Calculated properties

crystal & space group & method & result & observed \\
\hline
Ag$_4$Br$_2$ClF$_2$ & C2/m & r²SCAN & energy above hull 5 meV/atom; cohesive energy 2.70 eV/atom; states at Fermi level 0.39 per eV per atom; unenhanced Sommerfeld coefficient 8.28 mJ/(mol K²); density 5.85 g/cm³ & - \\
CuFe2Se4 & Fd-3m & r²SCAN & energy above hull 70 meV/atom; cohesive energy 3.62 eV/atom; states at Fermi level 0.69 per eV per atom; unenhanced Sommerfeld coefficient 11.41 mJ/(mol K²); density 5.95 g/cm³ & - \\
Fe-Rh compound FeRh$_2$ & P$\bar{3}$m1 & r²SCAN & energy above hull 108 meV/atom; cohesive energy 5.23 eV/atom; states at Fermi level 1.11 per eV per atom; unenhanced Sommerfeld coefficient 7.83 mJ/(mol K²); density 10.78 g/cm³ & - \\
Cu2Sn & Fd-3m & r²SCAN & energy above hull 109 meV/atom; cohesive energy 3.57 eV/atom; states at Fermi level 0.32 per eV per atom; unenhanced Sommerfeld coefficient 2.28 mJ/(mol K²); density 8.87 g/cm³; formation energy with spin-orbit coupling 0.113 eV/atom & - \\
CaPdCu2Si & Imm2 & r²SCAN & energy above hull 96 meV/atom; cohesive energy 4.13 eV/atom; states at Fermi level 0.40 per eV per atom; unenhanced Sommerfeld coefficient 4.75 mJ/(mol K²); density 6.02 g/cm³ & - \\
lanthanum nickel antimonide La$_2$Ni$_3$Sb$_4$ & P$\bar{4}$m2 & r²SCAN & energy above hull 36 meV/atom; cohesive energy 4.33 eV/atom; states at Fermi level 0.44 per eV per atom; unenhanced Sommerfeld coefficient 9.27 mJ/(mol K²); density 7.72 g/cm³; formation energy with spin-orbit coupling -0.772 eV/atom & - \\
nickel tin antimonide NiSnSb & Pmn2$_1$ & r²SCAN & energy above hull 36 meV/atom; cohesive energy 3.63 eV/atom; states at Fermi level 0.29 per eV per atom; unenhanced Sommerfeld coefficient 2.07 mJ/(mol K²); density 7.95 g/cm³; formation energy with spin-orbit coupling -0.138 eV/atom & - \\
Ti-Ni-Al compound TiNi$_{15}$Al$_4$ & P4/mmm & r²SCAN & energy above hull 0.0 meV/atom; cohesive energy 4.88 eV/atom; states at Fermi level 0.57 per eV per atom; unenhanced Sommerfeld coefficient 26.6 mJ/(mol K²); density 7.79 g/cm³ & - \\
molybdenum chromium boride Mo$_2$CrB$_2$ & Immm & r²SCAN & energy above hull 50 meV/atom; cohesive energy 5.80 eV/atom; states at Fermi level 0.57 per eV per atom; unenhanced Sommerfeld coefficient 6.70 mJ/(mol K²); density 8.38 g/cm³ & - \\
Ca8MgN4 & I4/m & r²SCAN & energy above hull 56 meV/atom; cohesive energy 3.67 eV/atom; states at Fermi level 0.24 per eV per atom; unenhanced Sommerfeld coefficient 7.3 mJ/(mol K²); density 2.30 g/cm³ & - \\
cerium silver arsenide CeAgAs$_2$ & P4/nmm & r²SCAN & energy above hull 6 meV/atom; cohesive energy 4.05 eV/atom; states at Fermi level 0.87 per eV per atom; unenhanced Sommerfeld coefficient 8.20 mJ/(mol K²); density 7.62 g/cm³ & CeAgAs2 (Pbcm): Sommerfeld coefficient = 50 mJ/(mol K²) (in the antiferromagnetic state, at a low temperature, from the heat capacity, on a single crystal) \\
Ba-Ca-La-Co compound BaCaLa$_2$Co & P4/mmm & r²SCAN & energy above hull 110 meV/atom; cohesive energy 3.27 eV/atom; states at Fermi level 0.88 per eV per atom; unenhanced Sommerfeld coefficient 10.45 mJ/(mol K²); density 4.65 g/cm³ & - \\
La5Zn2Al & I4/mcm & r²SCAN & energy above hull 33 meV/atom; cohesive energy 3.54 eV/atom; states at Fermi level 1.01 per eV per atom; unenhanced Sommerfeld coefficient 19.12 mJ/(mol K²); density 5.95 g/cm³ & - \\
Ca-Cu-Al compound Ca$_3$Cu$_3$Al$_8$ & C2/m & r²SCAN & energy above hull 87 meV/atom; cohesive energy 3.60 eV/atom; states at Fermi level 0.32 per eV per atom; unenhanced Sommerfeld coefficient 10.5 mJ/(mol K²); density 3.40 g/cm³ & - \\
copper tantalum selenide CuTa$_2$Se$_6$ & C2/m & r2SCAN+rVV10 & energy above hull 62 meV/atom; cohesive energy 4.78 eV/atom; states at Fermi level 0.45 per eV per atom; unenhanced Sommerfeld coefficient 9.63 mJ/(mol K²); density 7.46 g/cm³; formation energy with spin-orbit coupling -0.667 eV/atom & - \\
Zr-Au-In compound Zr$_{12}$AuIn$_3$ & P4/mmm & r²SCAN & energy above hull 28 meV/atom; cohesive energy 5.22 eV/atom; states at Fermi level 0.90 per eV per atom; unenhanced Sommerfeld coefficient 33.9 mJ/(mol K²); density 7.75 g/cm³; formation energy with spin-orbit coupling -0.297 eV/atom & - \\
copper gold antimonide CuAuSb$_4$ & P2$_1$/c & r²SCAN & energy above hull 45 meV/atom; cohesive energy 2.90 eV/atom; states at Fermi level 0.39 per eV per atom; unenhanced Sommerfeld coefficient 5.52 mJ/(mol K²); density 8.68 g/cm³; formation energy with spin-orbit coupling 0.009 eV/atom & - \\
strontium titanium palladium antimonide Sr$_2$TiPd$_4$Sb$_3$ & P$\bar{4}$m2 & r²SCAN & energy above hull 72 meV/atom; cohesive energy 4.03 eV/atom; states at Fermi level 0.50 per eV per atom; unenhanced Sommerfeld coefficient 11.9 mJ/(mol K²); density 7.48 g/cm³; formation energy with spin-orbit coupling -0.792 eV/atom & - \\
Sr3Zn & Pnma & r²SCAN & energy above hull 11 meV/atom; cohesive energy 1.80 eV/atom; states at Fermi level 0.81 per eV per atom; unenhanced Sommerfeld coefficient 7.68 mJ/(mol K²); density 3.13 g/cm³ & - \\
Sc-Ti compound ScTi$_3$ & Cmcm & r²SCAN & energy above hull 77 meV/atom; cohesive energy 4.44 eV/atom; states at Fermi level 0.74 per eV per atom; unenhanced Sommerfeld coefficient 6.96 mJ/(mol K²); density 4.16 g/cm³ & - \\
Ca-In compound Ca$_5$In$_3$ & I4/mcm & r²SCAN & energy above hull 26 meV/atom; cohesive energy 2.67 eV/atom; states at Fermi level 0.72 per eV per atom; unenhanced Sommerfeld coefficient 13.60 mJ/(mol K²); density 3.44 g/cm³ & - \\
Ni-Pd compound Ni$_2$Pd & I4/mmm & r²SCAN & energy above hull 47 meV/atom; cohesive energy 4.43 eV/atom; states at Fermi level 1.00 per eV per atom; unenhanced Sommerfeld coefficient 7.05 mJ/(mol K²); density 10.22 g/cm³ & - \\
Zr-Ir-Zn compound ZrIr$_2$Zn & Fm$\bar{3}$m & r²SCAN & energy above hull 0.0 meV/atom; cohesive energy 6.09 eV/atom; states at Fermi level 0.08 per eV per atom; unenhanced Sommerfeld coefficient 0.72 mJ/(mol K²); density 14.36 g/cm³; formation energy with spin-orbit coupling -0.713 eV/atom & - \\
Ba-Au-Zn-In compound Ba$_2$Au$_4$ZnIn$_3$ & P$\bar{4}$m2 & r²SCAN & energy above hull 32 meV/atom; cohesive energy 3.25 eV/atom; states at Fermi level 0.62 per eV per atom; unenhanced Sommerfeld coefficient 14.6 mJ/(mol K²); density 9.54 g/cm³; formation energy with spin-orbit coupling -0.610 eV/atom & - \\